Calculated properties

With r2SCAN, we obtain for Li<sub>4</sub>Mo<sub>3</sub>O<sub>11</sub> (lithium molybdenum oxide) (C2, monoclinic) a shear modulus of 8.5 GPa and an elastic modulus of 22 GPa.
With r2SCAN, we obtain for Eu<sub>5</sub>Nb<sub>4</sub>VO<sub>20</sub> (europium niobium vanadium oxide) (I4<sub>1</sub>/a, tetragonal) a calculated density of 6.50 g/cm^3, a ΔE vs. competing phases of 9 meV/atom and an E<sub>coh</sub> of 6.38 eV/atom.
With r2SCAN, we obtain for AlSnTe2 (P4/mmm) (on the lattice of InSnTe2) a lowest optical phonon frequency at Γ (imaginary shown as negative) of -89.56 1/cm.
Calculations on NiAs-type NiTe (P6<sub>3</sub>/mmc, hexagonal) with PBE yield a mean magnitude of the group velocity on the Fermi surface of 4.759 10⁵ m/s.
With r2SCAN, of the electrons alone, we obtain for TlPSe₂S (P4₂/mnm) an optical anisotropy Δn of 0.341 and an index of refraction of 2.703.
With PBEsol, we obtain for Sn (P6<sub>3</sub>/mmc, hexagonal) a c<sub>33</sub> of 82.78 GPa, a c<sub>44</sub> of 19.12 GPa, a ν<sub>VRH</sub> of 0.276, a theoretical Vickers hardness (H<sub>v</sub>, empirical model) of 3.359 GPa, a longitudinal acoustic velocity (polycrystalline average) of 3.567 km s⁻¹ and a polycrystalline shear wave velocity of 1.983 km s⁻¹. As measured, Sn (I41/amd) has a Poisson's ratio of 0.33 (293 K, annealed), a Vickers hardness of 7 kgf/mm² (microhardness) and a transverse speed of sound of 1.67 km/s (298 K). As measured, Sn (phase not stated) has a longitudinal speed of sound of 3.32 km/s (plate (bulk) velocity).
With r2SCAN, we obtain for TiMoSi<sub>4</sub> (titanium molybdenum silicide) (F222, orthorhombic) a calculated density of 5.19 g/cm^3, a ΔE vs. competing phases of 36 meV/atom, an E<sub>coh</sub> of 5.30 eV/atom and a DOS at E<sub>F</sub> of 0.28 per eV per atom.
With SCAN, we obtain for Ga<sub>2</sub>AlAsSb<sub>2</sub> (Imm2, orthorhombic) a computed ε(lowest unoccupied) − ε(highest occupied) of 0.146 eV.
Calculations on InSb<sub>2</sub>S<sub>4</sub>I (C2/m, monoclinic) with derived from perturbation theory for the dielectric response (r2SCAN) yield a highest principal index of refraction of 3.36 and an average transverse effective charge of indium of 3.97 e.
With r2SCAN, we obtain for Y<sub>4</sub>Sb<sub>3</sub> (yttrium antimonide) (I-43d, cubic) a heat of formation of -1.2 eV/atom.
With AM05, we obtain for half-Heusler TiCoSb (F-43m, cubic) (at p = 2 GPa) a volume of 16 Å³ per atom.
Calculations on RbGaO<sub>2</sub> (rubidium gallium oxide) (R-3m, rhombohedral) with r2SCAN yield a magnetic moment per atom of 0.0 Bohr magnetons per atom.
With PBE, we obtain for a sheet of HfSnS<sub>2</sub>Se<sub>2</sub> a work function Φ of 6.0 eV.
Calculations on a (100)-oriented ordered Sc<sub>0.75</sub>Al<sub>0.25</sub>N surface (I4/mmm, tetragonal) (film 8.8 angstroms in thickness) with r2SCAN (remark: doubtful: it includes the strain energy of another functional's geometry) yield an E<sub>surf</sub> of 1.2 J/m2.
Calculations on B1 CaS ((001)-plane biaxial strain: -0.75%) with GLLB-SC yield a directionally averaged hole effective mass (harmonic mean) of 0.587 mₑ.
Calculations on La<sub>2</sub>CoVO<sub>6</sub> (lanthanum cobalt vanadium oxide) (P2<sub>1</sub>/c, monoclinic) with r2SCAN+U yield a calculated density of 6.62 g/cm^3 and a ΔE vs. competing phases of -2 meV/atom.
With HSE06, we obtain for LiHF<sub>2</sub> (I-4m2, tetragonal) a computed smallest direct band-gap energy E<sub>g</sub>,dir of 9.99 eV and a calculated density of 1.79 g/cm^3. Experimentally, LiHF2 (R-3m) has a density of 2.22 g/cm³.
With optB86b-vdW, we obtain for ReSeI (I-4m2, tetragonal) a calculated density of 9.04 g/cm^3 and a ΔE vs. competing phases of 357 meV/atom.
With r2SCAN, we obtain for LuNiGe (Pnma) a K<sub>0</sub> of 125 GPa.
Calculations on Be2C (Fm-3m) with a learned potential, at 300 K with vibrations, on a structure that the potential relaxed and DFT didn't yield a mean atomic volume at room temperature from a machine-learned force field with lattice vibrations of 6.81 Å³ per atom. Measurements on Be2C (Fm-3m) find a volume of 6.77 Å³/atom (diffraction).
With r2SCAN+U, we obtain for Cr<sub>4</sub>Sb<sub>3</sub>AsO<sub>16</sub> (Fmmm, orthorhombic) a calculated density of 5.97 g/cm^3 and a ΔE vs. competing phases of 20 meV/atom.
Calculations on MnFe2Au (P4/nmm) with r2SCAN yield a calculated density of 10.63 g/cm^3, a ΔE vs. competing phases of 134 meV/atom, an E<sub>coh</sub> of 4.03 eV/atom and a DOS at E<sub>F</sub> of 0.44 per eV per atom.
Calculations on NdAsTe (Pnma, orthorhombic) with r2SCAN+rVV10 (remark: 4f moments left out) yield a magnetic moment per atom of 0.0 Bohr magnetons per atom.
With PBEsol, we obtain for intermetallic Sr<sub>2</sub>Sn (Pnma, orthorhombic) a K<sub>0</sub> of 25 GPa.